Computed values

Compound	Space group	System	measured	Theory	Remark	Volume [Å3/atom]
Sr3SnS4	Pmm2	under 6 GPa pressure	-	vdW-DF	doubtful	25.8
S	C2/c	-	volume = 25.31 Å³/atom (163 K, diffraction)	HSE06+D3	-	27.1
MgPd2Ga	Fm-3m	-	-	MS2	-	14.7
chalcocyanite (CuSO4)	-	-	volume = 11.36 Å³/atom (diffraction)	MS2	-	11.4
Sr2CaRh2	Immm	-	-	r²SCAN	-	26.7
Ba3Sc2AmO9	P-3m1	-	-	r²SCAN	-	14.8
B19 VPt	-	-	VPt (P4/mmm): volume = 14.08 Å³/atom (diffraction)	MEAM (force field)	-	14.0
B2AsSb	P-4m2	-	-	WC	-	16.1
Ta2MoSe4Te2	P3m1	+4.5% biaxial strain parallel to (0001)	-	rVV10	-	26.3
KZnAuTe2	Cmme	-	-	r²SCAN+rVV10	-	31.4
Sr2Au6Ga3	R-3c	-	-	r²SCAN	-	20.7
Cu2CoO4	Fd-3m	-	-	r²SCAN+U	-	10.0